{"formula": "hexagonal Li2O2", "case": "element: Li", "xc": "harmonic phonons in HSE06 (as a correction to r2SCAN's)", "lowest HSE06 optical phonon frequency at Γ (negative if imaginary) [cm-1]": 128, "maximum HSE06 phonon frequency at Γ (no NAC) [cm-1]": 908, "lowest phonon frequency at cell-doubling wavevectors (HSE06, negative if imaginary) [cm-1]": 82, "HSE06 imaginary soft-mode frequency (most negative value, 0 if none) [cm-1]": 0, "phonon ω_max (HSE06) [cm-1]": 908, "mean phonon wavenumber at the HSE06 level [cm-1]": 402, "observed": "highest zone-centre phonon = 790 cm⁻¹ (powder, Raman)"}